DFT results

When MoPt2-type VPt$_{2}$ is calculated with PET-OMat-S (machine-learned potential), the average volume per atom is 14.7 Å³/atom. Measurements on it find a volume of 14.39 Å³/atom (diffraction).
We ran GGA-PBEsol on tetragonal MgSnSe$_{2}$ (space group P4/mmm) (3/3 SL) and found that its average volume per atom is 23.7 Å³/atom.
We ran r²SCAN on hexagonal Ti$_{2}$RhPtGa$_{2}$ (space group P$\bar{6}$m2) (+0.8% (0001) biaxial strain) and found that its average volume per atom is 15.0 Å³/atom.
We ran r2SCAN+rVV10 on orthorhombic Li$_{3}$BiZn$_{2}$O$_{6}$ (space group Fddd) and found that its average volume per atom is 9.9 Å³/atom.
We ran r²SCAN on orthorhombic SmCoGa$_{2}$ (space group Cmmm) and found that its average volume per atom is 18.6 Å³/atom.
When RhPt6Al (space group P4/mmm) is calculated with r²SCAN, the average volume per atom is 14.9 Å³/atom.
We ran LDA on CsCdBiBr6 (space group P312) and found that its average volume per atom is 37.7 Å³/atom.
We ran r²SCAN on Ba3Al2Si2 (space group Immm) and found that its average volume per atom is 31.6 Å³/atom. When it is measured, the volume is 29.86 Å³/atom (diffraction).
When monoclinic PdAs$_{2}$ (space group C2/c) is calculated with r²SCAN, the average volume per atom is 19.9 Å³/atom. Experimentally, PdAs2 (Pa-3) has a volume of 17.87 Å³/atom (diffraction).
We ran EAM (force field) on TiMo4Al (space group C2/m) (+1.5% uniaxial strain along [001]) and found that its average volume per atom is 16.2 Å³/atom.
We ran PET-MAD-S 1.6 (machine-learned potential) on monoclinic Cs$_{2}$N$_{2}$F (space group C2/m) and found that its average volume per atom is 25.6 Å³/atom.
When orthorhombic SrCaHgP$_{2}$ (space group Cmc2$_{1}$) is calculated with r²SCAN, the average volume per atom is 24.9 Å³/atom.
We ran PET-OMAD-S (machine-learned potential) on tetragonal LiAgSc$_{2}$Te$_{4}$ (space group I$\bar{4}$) and found that its average volume per atom is 32.6 Å³/atom.
When triclinic ordered Ge$_{0.3125}$Si$_{0.6875}$ (space group P1) is calculated with r²SCAN, the average volume per atom is 20.9 Å³/atom.
When hexagonal CaPt$_{2}$In (space group P6$_{3}$/mmc) is calculated with SevenNet-0 (machine-learned potential), the average volume per atom is 20.9 Å³/atom.
When rhombohedral Co$_{3}$Ni (space group R$\bar{3}$m) is calculated with r²SCAN, the average volume per atom is 10.7 Å³/atom.